First-principles data

According to DFT (r2SCAN), ZrRuSi3 (I4mm) has a ρ of 5.78 g cm⁻³, an E_hull (compound itself excluded from the hull) of 233 meV per atom, an energy of cohesion of 5.69 eV/atom and a density of states at the Fermi level of 0.48 per eV per atom. At the DFT-PBEsol level, SrZn2As2 (P-3m1) shows a ρ of 5.596 g cm⁻³, a mean distance to the closest neighbouring atom of 2.640 angstrom, an a-axis length of 4.190 angstrom, a unit-cell parameter c of 7.187 angstrom and an average nearest-neighbor distance at the 4-coordinate Zn site of 2.538 angstrom. Experiment gives it a = 4.223, c = 7.268 Å (powder X-ray diffraction).